{"formula": "P63/mcm Y5Ge3(0001) on F-43m InAs(111)A", "xc": "r²SCAN+rVV10", "remark": "this method failed a lab check: work of separation", "work of separation [J/m²]": 2.25}
{"formula": "CaV3O8(110) surface", "sg": "C2/m", "case": "14.0 Å film", "xc": "LDA+U", "net moment [μB/atom]": 0.08}
{"formula": "Sr3Ta4O12F2", "sg": "R-3m", "xc": "r2SCAN", "mean Bader basin volume (Sr) [Å³]": 16.2, "mean Bader basin volume (Ta) [Å³]": 9.0, "mean Bader basin volume (O) [Å³]": 14.5, "mean Bader basin volume (F) [Å³]": 16.7}
{"formula": "double perovskite Sr2DyRuO6(010) surface", "case": "O-terminated, with O and Sr beneath", "xc": "r2SCAN", "remark": "4f moments left out", "moment within spheres of topmost atoms (Ru) [μB]": 1.37}
{"formula": "NbSi2C3", "sg": "P63mc", "xc": "r2SCAN", "energy of formation [eV/atom]": -0.08}
{"formula": "low-temperature monoclinic barium bismuth oxide", "sg": "P21/c", "case": "+2% biaxial strain in the (001) plane", "measured": "unstrained BaBiO3 (P21/c): volume = 16.36 Å³/atom (diffraction)", "xc": "r2SCAN", "volume [Å³/atom]": 17.1}
{"formula": "Fe3GeN", "sg": "Cmcm", "xc": "r2SCAN", "nearest neighbours (Fe–N) [Å]": 1.90, "nearest neighbours (Fe–Ge) [Å]": 2.51}
{"formula": "Ba2IrAu", "sg": "P21/m", "xc": "r2SCAN", "net moment [μB/atom]": 0.00}